Calculated properties

With r²SCAN, we obtain for AlZr4As in P4/mcc, No. 124 a quadrupole coupling size (Al) of 4.52 MHz, a highest NQR line (Al) of 1.36 MHz, a field gradient Vzz (As) of 18.2 ×10²¹ V/m², a field gradient's asymmetry (As) of 0.00, a quadrupole coupling size (As) of 137 MHz and a highest NQR line (As) of 68.5 MHz.
With r²SCAN, we obtain for NpPbLi2O6 in R3, No. 146 a net moment of 0.00 μB per atom.
With r²SCAN, we obtain for SnGaIrCa in C2/m, No. 12 an energy of formation of -0.65 eV per atom.
With r²SCAN, for its lowest face, we obtain for hafnium monosulfide in P4/nmm, No. 129 a surface energy of 0.42 J/m² and a work function of 3.60 eV.
With r²SCAN+rVV10, we obtain for CaS2O3·6H2O in P-1, No. 2 a mean electron mass of 0.81 electron masses.
Calculations on C18H34Ge4S2 in P-1, No. 2 with r²SCAN+rVV10 yield a mean electron mass of 5.50 electron masses.
With r²SCAN, we obtain for orthorhombic molybdenum hemicarbide (at a temperature of 300 K) a median free path (heat carriers) of 72 nm, a median speed (heat carriers) of 3.2 km/s and a median lifetime (heat carriers) of 24 ps.
With r²SCAN, we obtain for Ag2Ca5Sr2 in Cmce, No. 64 a nearest neighbours (Ag–Ag) of 2.82 Å, a nearest neighbours (Ca–Ag) of 3.17 Å and a nearest neighbours (Sr–Ca) of 4.09 Å.
Calculations on SnAu3Ag7 in P3m1, No. 156 with r²SCAN yield a states at the Fermi level of 0.26 per eV per atom.
Calculations on LiAsSe2 in P1, No. 1 with r²SCAN yield a r2SCAN gap without the coupling of 1.00 eV. Experimentally, LiAsSe2 (Cc) has an optical gap of 1.06 eV (at an unstated temperature).
Calculations on Cu4Gd4Rb2S9 in C2/m, No. 12 with r²SCAN yield a bulk over shear modulus of 1.68, a longitudinal sound speed of 4.43 km/s, a transverse sound speed of 2.55 km/s, a mean sound speed of 2.83 km/s, a Debye temperature of 300 K and a minimum lattice thermal conductivity of 0.67 W/(m K).
With r²SCAN+rVV10, we obtain for InBeKI4 in P21/m, No. 11 a quadrupole coupling size (Be) of 0.069 MHz, a highest NQR line (Be) of 0.035 MHz, a field gradient Vzz (In) of -1.16 ×10²¹ V/m², a field gradient's asymmetry (In) of 0.41, a quadrupole coupling size (In) of 21.6 MHz and a highest NQR line (In) of 3.55 MHz.
Calculations on manganese selenogallate in I-4, No. 82 with HSE06 yield a calculated least direct gap of 2.70 eV and a calculated band gap with spin-orbit coupling of 2.65 eV. Measurements on MnGa2Se4 (I-4) find a band gap of 2.67 eV (defective chalcopyrite, single crystal, 0 K, temperature-dependent optical absorption) and an optical gap of 2.5 eV (at 298 K, from a Tauc plot of absorption, on a single crystal).
Calculations on Ba_Hf–W_Hf in monoclinic hafnium(IV) oxide in P21/c, No. 14 with r²SCAN yield a transition level above valence band (+1/0) of 0.43 eV, a transition level above valence band (0/-1) of 2.79 eV and a transition level above valence band (-1/-2) of 3.36 eV.
Calculations on PtPd3Ba8 in R-3m, No. 166 with r²SCAN+rVV10 yield a permittivity at 633 nm (ε1) of -0.68 and a permittivity at 633 nm (ε2) of 10.
Calculations on Cd2HgS3 in Cmc21, No. 36 with r²SCAN+rVV10 yield an isochoric specific heat at 298 K of 0.267 J/(g K).
With r²SCAN, we obtain for LaRu2 in P63/mmc a shear modulus of 15.9 GPa, a Young's modulus of 46.0 GPa, a Poisson ratio of 0.45, a density of 10 g/cm³, a hydrostatic bulk modulus of 148 GPa and a universal anisotropy index of 1.4.
Calculations on KIn3Cr2O14H6 in R-3m, No. 166 with r²SCAN yield a rms displacement at 298 K (O, c) of 0.119 Å, a rms displacement at 298 K (O, perpendicular to c) of 0.125 Å, a rms displacement at 298 K (H, c) of 0.204 Å and a rms displacement at 298 K (H, perpendicular to c) of 0.153 Å.
Calculations on ordered AlP0.125As0.375Sb0.5 in R3m, No. 160 with r²SCAN yield a lowest optical phonon at the zone centre (negative if imaginary) of 31.69 cm⁻¹, a mean lattice thermal conductivity at 300 K of 26.91 W/(m K), a lattice thermal conductivity across the c axis at 300 K of 32.05 W/(m K), a lattice thermal conductivity along the c axis at 300 K of 16.63 W/(m K) and a mean lattice thermal conductivity at 300 K with a single isotope of each element of 27.24 W/(m K).
With r²SCAN, we obtain for Cr5CuS8 in F-43m, No. 216 a site moments (Cu) of -0.14 μB.
With r²SCAN+rVV10, we obtain for La3Pd3Te4 in I-43d a unscreened plasma energy of free electrons of 1.69 eV, a lowest plasmon of 13.53 eV, a sunlight absorbed by an opaque piece of 63 %, a daylight through a 10 nm film of 30 % and a mean interband ε2 from 800 to 2500 nm of 5.6.
Calculations on Mg2ScPt3 in P4/mmm with HSE06 yield a volume of 16.3 Å³ per atom.
With r²SCAN, we obtain for Ta2Fe3Ge in P63/mmc a density of 12.22 g/cm³, an energy above competing phases of -39 meV/atom, a cohesive energy of 5.87 eV/atom and a states at Fermi level of 0.88 per eV per atom.
Calculations on AlZnY in Ima2, No. 46 with r²SCAN yield a site moments (Y) of 0.10 μB.
With r²SCAN, we obtain for Al5RhFe4 in Pmmm, No. 47 a mean Bader basin volume (Fe) of 17.4 Å³, a mean Bader basin volume (Rh) of 22.6 Å³ and a mean Bader basin volume (Al) of 6.8 Å³.
With r²SCAN, we obtain for Ga9KCs2 in I-4m2, No. 119 an energy above hull of 0.0 meV/atom, a cohesive energy of 2.54 eV/atom and a density of 5.11 g/cm³.
Calculations on the point defect V_Ti in geikielite (magnesium titanium trioxide) in R-3, No. 148 with HSE06 yield a transition level above valence band (+1/0) of 1.89 eV, a transition level below conduction band (+1/0) of 3.42 eV, a transition level above valence band (0/-3) of 2.54 eV, a transition level below conduction band (0/-3) of 2.77 eV, a transition level above valence band (-3/-4) of 2.77 eV and a transition level below conduction band (-3/-4) of 2.54 eV.
Calculations on RhCaBN in P4/nmm, No. 129 with r²SCAN yield a nearest neighbours (B–N) of 1.38 Å, a nearest neighbours (Rh–B) of 2.25 Å and a nearest neighbours (Ca–N) of 2.39 Å.
With r²SCAN+rVV10 shifted to the HSE06 gap, we obtain for TlNpSe2Cl in P21/m a calculated onset above band gap of 0.07 eV, an onset of direct absorption at 10 per μm of 2.54 eV, a direct absorption at 589 nm of 1.8 per μm and an efficiency of an ideal solar cell 0.5 μm thick by direct absorption of 23.5 %.
Calculations on electrons in Ta3O6N in Cm, No. 8 with HSE06 with spin–orbit coupling yield a Seebeck coefficient at 300 K (doping 1e+18 per cm³) of -500 μV/K, a Seebeck coefficient at 300 K (doping 1e+19 per cm³) of -305 μV/K and a Seebeck coefficient at 300 K (doping 1e+20 per cm³) of -130 μV/K.
Calculations on NbTaSe3 in P21/m, No. 11 with r²SCAN yield an absorption of a small sphere in water (400 to 700 nm) of 11 μm²/μm³ and an absorption of a small sphere in water (700 to 1350 nm) of 6.1 μm²/μm³.
With r²SCAN, we obtain for AuCuTa in P-6m2, No. 187 a resistivity times mean free path along worst axis of 28.4 ×10⁻¹⁶ Ω m².